| Compound | Symmetry | Case | measured | Functional | Remark | Result |
|---|---|---|---|---|---|---|
| Ca3Zn3S5Se | P3m1 | - | - | HSE06 | - | calculated minimum direct band gap 2.713 eV |
| SnZrF6 | R-3 | - | - | PBEsol | - | calculated minimum direct band gap 4.271 eV |
| RbZnAs | P63/mmc | constrained to the KZnAs lattice | - | r2SCANh | - | calculated minimum direct band gap 1.527 eV |
| Zr2Pt3S3Se7 | P3m1 | - | - | r2SCAN+D3(BJ) | doubtful: the gap is so narrow that the bands may be crossed or inverted | calculated minimum direct band gap 0.724 eV |
| ordered In0.8Ga0.2N | C2/m | - | In0.8Ga0.2N (alloy, P63mc): band gap 0.98 eV (film, 10 K, photoluminescence) | r2SCAN | - | calculated minimum direct band gap 1.044 eV |
| ordered Cd0.25Zn0.75O | R3m | constrained to the MgZn3O4 lattice | Cd0.25Zn0.75O (alloy, P63mc): band gap 2.46 eV (film, near-band-edge luminescence) | HSEsol | - | calculated minimum direct band gap 1.570 eV |
| CuHg2GaTe4 | Cm | - | - | HISS | - | calculated minimum direct band gap 0.523 eV; hole conductivity effective mass (directional harmonic mean) 0.176 mₑ |
| HfZrPtSe6 | P3m1 | sheared by +2.25% between the [11-20] and [1-100] axes | - | TPSS | doubtful: the gap is so narrow that the bands may be crossed or inverted | calculated minimum direct band gap 0.826 eV |